DFT results

r²SCAN predicts that NiPd6Ga (P4/mmm) has an atomic volume of 14 Å3/atom.

GGA-PBEsol gives Ag$_{2}$Cu$_{2}$SbSn (P4mm, No. 99) a minimum optical phonon frequency ω$_{min}$ at the Γ point (imaginary modes negative) of 62.56 cm^-1.

r²SCAN gives MoPdTi$_{3}$ (Cmcm, No. 63) a N_3d(E$_{F}$) of Ti in states/(eV·Ti atom) of 0.76, a N_4d(E$_{F}$) of Mo in states/(eV·Mo atom) of 0.40 and a N_4d(E$_{F}$) of Pd in states/(eV·Pd atom) of 0.14.

r2SCAN with HSE06 band edges gives interstitial N in Zr2ON2 (P1) (in the growth that favours it most) (remark: further charges may be stable) a defect formation energy ΔH$_{D}$,q (q = +1, E$_{F}$ = E$_{V}$) of 2.19 eV, a defect formation energy ΔH$_{D}$,q (q = 0, E$_{F}$ = E$_{V}$) of 3.54 eV and a defect formation energy ΔH$_{D}$,q (q = -1, E$_{F}$ = E$_{V}$) of 5.04 eV.

GGA-PBEsol predicts that In$_{3}$O$_{4}$Ta (Imm2, No. 44) (remark: doubtful) has an electron band mass of 0.43 mₑ.

HSE06+BSE gives Ruddlesden-Popper Ba$_{2}$O$_{4}$Zr an electron–hole binding energy of the lowest direct excitonic state of 0.515 eV and a refractive index at 589 nm including excitonic effects of 2.113.

r2SCAN+rVV10 predicts that C$_{16}$H$_{18}$CuN$_{4}$O$_{12}$ (P-1, No. 2) has a minimum hydrogen–oxygen bond distance d$_{min}$ of 0.98 Å, a minimum nitrogen–hydrogen bond distance d$_{min}$ of 1.02 Å, a minimum hydrogen–carbon bond distance d$_{min}$ of 1.08 Å, a minimum carbon–oxygen bond distance d$_{min}$ of 1.24 Å, a distance between nearest carbon atoms of 1.38 Å and a minimum copper–oxygen bond distance d$_{min}$ of 1.94 Å.

r²SCAN predicts that MnNi4Pd (F-43m) has a mean Bader basin volume V$_{Bader}$ of Mn of 11.0 Å3, a mean Bader basin volume V$_{Bader}$ of Ni of 11.2 Å3 and a mean Bader basin volume V$_{Bader}$ of Pd of 16.2 Å3.

r2SCAN+rVV10 predicts that amorphous Hf62Si38 oxynitride with 27% N (remark: a learned potential made the glass) has a minimum thermal conductivity κ$_{min}$ at 300 K from the Cahill model of 0.96 W m⁻¹ K⁻¹, a glass-limit thermal conductivity from Cahill's formula for T ≫ Θ$_{D}$ of 1.1 W m⁻¹ K⁻¹, a longitudinal sound velocity of 5.03 km/s and a transverse sound speed c$_{T}$ of 2.73 km/s.

r²SCAN predicts that CuAl2-type diiron boride has a Fe atomic magnetic moment μ(Fe) of 2.45 μ_B and a B atomic magnetic moment μ(B) of -0.18 μ_B. Measurements on Fe2B (I4/mcm) find an ordered moment of 1.9 μB (tetragonal CuAl2-type, for Fe).

WC gives rammelsbergite (nickel diarsenide) (remark: doubtful: it includes the strain energy of another functional's geometry) a ΔE$_{f}$ of -0.3 eV/atom.

r²SCAN predicts that CuF$_{6}$Ge (P-1, No. 2) (at 300 K) has a 50% thermal conductivity accumulation frequency at 100 nm grain size of 76 cm^-1 and a 90% thermal conductivity accumulation frequency at 100 nm grain size of 317 cm^-1.

r²SCAN predicts that Cu$_{4}$GaPt$_{5}$ (P4/mmm, No. 123) has a volume-normalised absorption cross-section of a small spherical particle in water over 400–700 nm of 17 μm²/μm³ and a volume-normalised absorption cross-section of a small spherical particle in water over 700–1350 nm of 4.6 μm²/μm³.

HSE predicts that Cs2MnV2O6Br2 (Cmm2) has a size of the largest magnetic moment inside any manganese atomic sphere of 4.08 μ_B.

r2SCAN+rVV10 predicts that Ir (iridium) has a K$_{0}$ of 392 GPa. In the lab, it shows a bulk modulus of 365.79 GPa (298 K).

r²SCAN predicts that Cu$_{2}$PtSc$_{2}$ (Immm, No. 71) has a resistivity–mean free path product along the worst axis of 17.8 ×10⁻¹⁶ Ω m².

LDA gives Ca$_{6}$GeSi$_{3}$Sr$_{2}$ (Pm, No. 6) a calculated band gap of 0.4 eV.

r2SCAN+rVV10 predicts that FrCmTe$_{2}$ (P6$_{3}$/mmc, No. 194) has a VB1–VB2 splitting in the spin channel of the VBM of 0.00 eV.

r²SCAN gives the (130) surface of Zr4CoN2 (Cmcm) (remark: on (130), with the saddle 0.03 eV below the gas) a r²SCAN barrier height E$_{b}$ for dissociative chemisorption of gaseous H$_{2}$ of 0 eV.

r²SCAN gives MnIn2Cr2S6 (C2/m) a N_3d(E$_{F}$) of Mn in states/(eV·Mn atom) of 0.029, a N_5s(E$_{F}$) of In in states/(eV·In atom) of 0.082, a N_5p(E$_{F}$) of In in states/(eV·In atom) of 0.034, a N_3d(E$_{F}$) of Cr in states/(eV·Cr atom) of 0.24 and a N_3p(E$_{F}$) of S in states/(eV·S atom) of 0.049.

r²SCAN gives the CsH$_{3}$O$_{6}$P$_{2}$ (011) surface (P-1, No. 2) (top layer 2 H, then a half-occupied layer of O and O, from the bulk band edges) a surface electron affinity of 0.0 eV.

r²SCAN gives CuIr$_{3}$La$_{2}$Sb$_{4}$ (P-4m2, No. 115) an absorptive part of the interband relative permittivity at 3 eV of 11 and an absorptive part of the interband relative permittivity at 5 eV of 8.4.

r2SCAN+rVV10 predicts that K3AsBr6 (P21/c) has an electron occupation of the 3p subshell per potassium atom of 6.0, a mean energy of the filled potassium 3p states measured from the valence band edge of -12.13 eV, an electron occupation of the 4s subshell per arsenic atom of 2.0, a mean energy of the filled arsenic 4s states measured from the valence band edge of -9.16 eV, an electron occupation of the 4p subshell per arsenic atom of 2.4 and an electron occupation of the 4p subshell per bromine atom of 5.5.

r2SCAN + SOC gives hole-type charge carriers in Bi$_{2}$Se$_{3}$ (bismuth selenide) (C2/m, No. 12) (remark: The undoped crystal's own electrons and holes change the coefficient by 10 μV/K or more up to 10¹⁹ per cm³ at 600 K and up to 10²⁰ at 900 K, and the second set's often at heavier doping and lower temperature too. Those values, of which some even have their sign reversed, hang on the gap, and on giving electrons and holes the same relaxation time. r2SCAN usually makes a gap too narrow. HSE06 gives these bands a gap of 0.57 eV) a Seebeck coefficient α for a doping density of 1e+18/cm³ at 600 K of -33 μV/K, a Seebeck coefficient α for a doping density of 1e+19/cm³ at 600 K of 412 μV/K, a Seebeck coefficient α for a doping density of 1e+20/cm³ at 600 K of 276 μV/K and a Seebeck coefficient α for a doping density of 1e+21/cm³ at 600 K of 106 μV/K.

r2SCAN + SOC predicts that hole-type charge carriers in FNSi$_{2}$Sr$_{6}$ (Fm-3m, No. 225) (remark: The undoped crystal's own electrons and holes change the coefficient by 10 μV/K or more up to 10¹⁹ per cm³ at 600 K and up to 10¹⁹ at 900 K, and the second set's often at heavier doping and lower temperature too. Those values hang on the gap, and on giving electrons and holes the same relaxation time. r2SCAN usually makes a gap too narrow. HSE06 gives these bands a gap of 0.38 eV) has a Seebeck coefficient α for a doping density of 1e+18/cm³ at 300 K of 351 μV/K, a Seebeck coefficient α for a doping density of 1e+19/cm³ at 300 K of 178 μV/K, a Seebeck coefficient α for a doping density of 1e+20/cm³ at 300 K of 59 μV/K and a Seebeck coefficient α for a doping density of 1e+21/cm³ at 300 K of 19 μV/K.

r²SCAN gives a neutral oxygen-site vacancy (V$_{O}$) in NiO$_{6}$PtSr$_{2}$ (R-3, No. 148) (40-atom cell) a maximum host-atom displacement of 0.364 Å.

r²SCAN gives AuGaSc$_{2}$ (P4/mmm, No. 123) a volume-normalised absorption cross-section of a small spherical particle in water over 400–700 nm of 19 μm²/μm³ and a volume-normalised absorption cross-section of a small spherical particle in water over 700–1350 nm of 5.4 μm²/μm³.

r²SCAN predicts that BaCa$_{3}$Sr$_{2}$ (P4/mmm, No. 123) has a minimum strontium–calcium bond distance d$_{min}$ of 4.00 Å and a minimum barium–calcium bond distance d$_{min}$ of 4.14 Å.

r2SCAN+rVV10 with HSE06 band edges gives a substitutional lithium impurity at the calcium site (Li$_{Ca}$) in Al$_{2}$CaTe$_{4}$ (P4/nbm, No. 125) (in the growth that favours it most) a defect formation energy ΔH$_{D}$,q (q = 0, E$_{F}$ = E$_{V}$) of 1.30 eV and a defect formation energy ΔH$_{D}$,q (q = -1, E$_{F}$ = E$_{V}$) of 1.34 eV.

r²SCAN predicts that C$_{4}$Ta$_{2}$V$_{3}$ (C2/m, No. 12) has an average QTAIM charge of Ta of 1.39 e, an average QTAIM charge of V of 1.46 e and an average QTAIM charge of C of -1.79 e.

r2SCAN+rVV10 gives CrTeSe4 (C2/m) an elastic stiffness C46 of -11.9 GPa.

r²SCAN predicts that orthorhombic inverse perovskite Ca$_{3}$GeO (Pnma, No. 62) has a phonon cutoff frequency of 429 cm^-1, a highest LO phonon frequency at Γ of 429 cm^-1, a phonon band centre of 204 cm^-1, a Debye temp. (from avg. phonon frequency) of 392 K, a largest gap in the phonon spectrum of 0 cm^-1 and an E$_{ZPE}$ of 38.0 meV atom⁻¹.